Simulation summary

compound & space group & system & method & theoretical electronic band gap [eV] & experimental value \\
\hline
alpha-UO3 & P-3m1 & - & HSE06 & 3.02 & UO3 (P-3m1): band gap 2.26 eV (film, UV-vis spectroscopy) \\
S1 Se1 Sn1 & - & isolated sheet & r²SCAN & 1.41 & - \\
Sc3Zr3FeTe2 & Amm2 & - & GGA-PBEsol & 0.00 & - \\
Bi1 Cl1 O2 Sr1 & Cmcm & - & HSE06 & 4.53 & band gap 3.5 eV (powder) \\
Ba3 Fe2 Mn2 O8 & P1 & - & r²SCAN & 1.61 & - \\
As1 I1 Te1 & P3m1 & - & HSE06 & 1.38 & - \\
Ag2 O4 Pd3 & P6/mmm & - & HSE06 & 1.81 & - \\
CdCN2 (cadmium carbodiimide) & R-3m & under an applied pressure of 5 GPa & HSE06@PBE & 3.55 & - \\